{"formula": "epsilon-TiH2", "xc": "r2SCAN", "shear modulus [GPa]": 23.9, "Young's modulus [GPa]": 67.9, "Poisson ratio": 0.42, "density [g/cm³]": 3.89, "hydrostatic bulk modulus [GPa]": 148, "universal anisotropy index": 3.9, "observed": "density 3.9 g/cm³ (tetragonal), bulk modulus 142 GPa (powder, synchrotron X-ray diffraction to 90 GPa)"}
{"formula": "BaAu2P4", "sg": "Fddd, No. 70", "xc": "r²SCAN+rVV10", "volume [Å³ per atom]": 22.6, "observed": "volume 22.54 Å³/atom (293 K, diffraction)"}
{"formula": "VCrFe2", "sg": "F-43m", "case": "Mo substituting for Cr, 1 in 8", "xc": "PBEsol", "density of states within about 0.4 eV of the Fermi level [states/eV per atom]": 1.064, "spin polarisation near the Fermi level [%]": 22.68, "net spin moment of the cell [μB]": 23.99, "largest spin moment on one atom [μB]": 1.844}
{"formula": "CaAcPTe", "sg": "R3m", "xc": "r²SCAN + SOC", "valence split off energy [eV]": 0.46, "valence spin splitting [meV]": 0.00, "conduction spin splitting [meV]": 6, "conduction spin splitting coefficient α [eV Å]": 0.28}